DFT results

orthorhombic BaAg<sub>2</sub>AlSe<sub>4</sub> in I222, neutral vacancy on the aluminum sublattice, 32-atom cell, from the pure elements / SevenNet-l3i5 (machine-learned potential) / formation energy: 3.81 eV
Ba2SmInTe5 in Cmc21 / r2SCAN+rVV10 / field gradient Vzz (In): 7.87 ×10²¹ V/m² / field gradient's asymmetry (In): 0.93 / quadrupole coupling size (In): 147 MHz / highest NQR line (In): 22.7 MHz
rhombohedral Y<sub>3</sub>MgRh<sub>4</sub> in R-3m / r2SCAN / electron phonon coupling lambda: 0.14 / three lowest branches share of lambda: 31 % / superconducting temperature: 0.00 K / superconducting temperature anisotropic: 0.00 K / Sommerfeld coefficient with phonon enhancement: 7.2 mJ/(K² mol of formula units) / states of both spins at Fermi level: 0.34 per eV per atom
monoclinic Ca<sub>4</sub>NpN<sub>4</sub> in C2/m / r2SCAN shifted to the HSE06 gap / calculated onset above band gap: 0.12 eV / onset of direct absorption at 10 per μm: 1.37 eV / direct absorption at 589 nm: 18 per μm / efficiency of an ideal solar cell 0.5 μm thick by direct absorption: 28.9 %
tetragonal CuZn<sub>2</sub>AlS<sub>4</sub> in I-42m, magnesium-for-copper substitution / r2SCAN with HSE06 band edges (remark: further charges may be stable) / transition level above valence band (+1/-1): 2.99 eV / transition level below conduction band (+1/-1): 0.09 eV
triclinic Li<sub>2</sub>W<sub>2</sub>O<sub>7</sub> in P-1 / r2SCAN with HSE06 band edges / p type limit above valence band: 2.23 eV
SI2O6 in C2/c, C on O's site, site 8f at 0.02 0.36 0.15 / r2SCAN+rVV10 with HSE06 band edges (remark: further charges may be stable) / transition level above valence band (0/-1): 1.54 eV / transition level below conduction band (0/-1): 1.54 eV / transition level above valence band (-1/-2): 1.99 eV / transition level below conduction band (-1/-2): 1.09 eV
Ba2YHO3 in P4/nmm, H vacancy / DD-RSH-CAM / transition level above valence band (+1/0): 3.91 eV / transition level below conduction band (+1/0): 1.90 eV / transition level above valence band (0/-1): 4.66 eV / transition level below conduction band (0/-1): 1.15 eV
rhombohedral NaCdBr<sub>3</sub> in R-3 / r2SCAN+rVV10 / energy above hull: 24 meV/atom / cohesive energy: 2.71 eV/atom / density: 4.38 g/cm³
monoclinic Mg<sub>16</sub>Al<sub>12</sub>Sn in Cm / r2SCAN / states at the Fermi level per eV per atom of its element (Al 3p): 0.33 / states at the Fermi level per eV per atom of its element (Sn 5s): 0.14 / states at the Fermi level per eV per atom of its element (Sn 5p): 0.43
CaMgIn6 in P4/mmm / r2SCAN / colour CIELAB (L*): 94 / colour CIELAB (a*): 1 / colour CIELAB (b*): 2 / colour CIELAB (C*): 2
Ag3CrBr2F6 in P-1 / r2SCAN+U / field gradient Vzz (Cr): -6.01 ×10²¹ V/m² / field gradient's asymmetry (Cr): 0.27 / quadrupole coupling size (Cr): 21.8 MHz / highest NQR line (Cr): 11.0 MHz / field gradient Vzz (Br): 24.4 ×10²¹ V/m² / field gradient's asymmetry (Br): 0.36
Ti12Al3Sb in Pmmm / r2SCAN / volume: 17.4 Å³/atom
orthorhombic In<sub>2</sub>GaP<sub>3</sub> in Pmn2<sub>1</sub> / HSE06 / calculated widest gap near the Fermi level: 1.662 eV / calculated gap between filled and empty levels: 1.662 eV
rhombohedral AlCrO<sub>3</sub> in R-3 / r2SCAN+U / bulk over shear modulus: 1.73 / longitudinal sound speed: 9.67 km/s / transverse sound speed: 5.52 km/s / mean sound speed: 6.13 km/s / Debye temperature: 874 K / minimum lattice thermal conductivity: 2.6 W/(m K)
Ag2ZnSiTe4 in I-4 / r2SCAN+rVV10 / bulk over shear modulus: 2.97 / longitudinal sound speed: 3.54 km/s / transverse sound speed: 1.71 km/s / mean sound speed: 1.92 km/s / Debye temperature: 185 K / minimum lattice thermal conductivity: 0.41 W/(m K)
monoclinic Co<sub>3</sub>AsO<sub>8</sub> in C2/m / HSE06 / electronic permittivity: 6.09 / refractive index: 2.47 / birefringence: 0.525 / reflectance below the gap: 0.179 / electronic polarisability: 18.6 Å³ per formula unit
orthorhombic Rb<sub>5</sub>AsS<sub>4</sub>Br<sub>2</sub> in Amm2, (120) surface / r2SCAN+rVV10 / surface energy: 0.27 J/m2
monoclinic La<sub>4</sub>Ag<sub>2</sub>S in C2/m / r2SCAN / calculated band gap: 0.00 eV
rhombohedral Ba<sub>2</sub>NH in R-3m, strontium-for-barium substitution, in the growth that favours it most / r2SCAN with HSE06 band edges / formation energy with Fermi level at valence band top (charge +4): -2.79 eV / formation energy with Fermi level at valence band top (charge +3): -2.24 eV
cubic Mg<sub>3</sub>ZnS<sub>4</sub> in P-43m / r2SCAN / volume: 21.9 Å³/atom
Si covered by amorphous Mg<sub>0.8</sub>Sc<sub>0.2</sub>O<sub>1.1</sub> / dielectric-dependent PBE0 (remark: a learned potential made the glass; this method failed its lab check) / calculated insulator gap: 5.828 eV
Zn2AlO2N in Cmc21, F on O's site, in equilibrium with the phases into which the crystal would decompose / r2SCAN with HSE06 band edges / formation energy with Fermi level at valence band top (charge +1): -1.77 eV / formation energy with Fermi level at valence band top (charge 0): 1.50 eV
cubic Ba<sub>6</sub>Mg<sub>15</sub>Mn<sub>8</sub> in Fm-3m / PBE / volume: 26.9 Å³/atom
YPdCuSn2 in I-4m2 / r2SCAN / states at Fermi level with spin-orbit coupling: 0.35 per eV per atom
HfH<sub>2</sub>(101) [I4/mmm]/C(100) [Fd-3m] interface / r2SCAN+rVV10 with HSE06 band edges (remark: this method failed a lab check: a barrier's change between two metals on one substrate) / electron barrier: 4.54 eV / hole barrier: 0.769 eV
InP/In0.75Al0.25As on InP(001) / HSE06 + SOC / electron barrier from the first layer into the second: -0.123 eV / hole barrier from the first layer into the second: -0.383 eV / calculated first layer's gap: 1.38 eV / calculated second layer's gap: 0.878 eV
triclinic FeCo<sub>2</sub>NiPd in P-1, P-1 order with 60% unlike pairs / PBEsol+DMFT / largest lasting moment of a d shell in the paramagnet: 2.279 μB / largest instantaneous moment of a d shell: 2.620 μB
cubic AlCr<sub>4</sub>Se<sub>8</sub> in F-43m, (100) surface / r2SCAN (remark: on (100), nearest to Se) / energy of CH4's fragments side by side in r2SCAN: 1.71 eV
chalcopyrite CuGaS<sub>2</sub>, -3% uniaxial strain along [110], other dimensions held / HSE06 / calculated smallest direct gap: 2.279 eV / energy relative to the unstrained cell: 7.641 meV/atom / uniaxial stress, positive in tension: -4.377 GPa [experiment: unstrained CuGaS2 (chalcopyrite, I-42d): band gap 2.4 eV]
orthorhombic Ca<sub>6</sub>ZnIn<sub>5</sub> in Cmmm / r2SCAN / plasma frequency: 5.25 eV / rms Fermi velocity: 8.21 ×10⁵ m/s / resistivity times mean free path: 15.7 ×10⁻¹⁶ Ω m² / lowest plasma frequency: 4.20 eV / highest plasma frequency: 5.71 eV / resistivity times mean free path along best axis: 13.4 ×10⁻¹⁶ Ω m²
monoclinic Ag<sub>5</sub>OF<sub>5</sub> in C2/m / r2SCAN / mean Bader basin volume (Ag): 16.8 Å³ / mean Bader basin volume (O): 10.6 Å³ / mean Bader basin volume (F): 13.5 Å³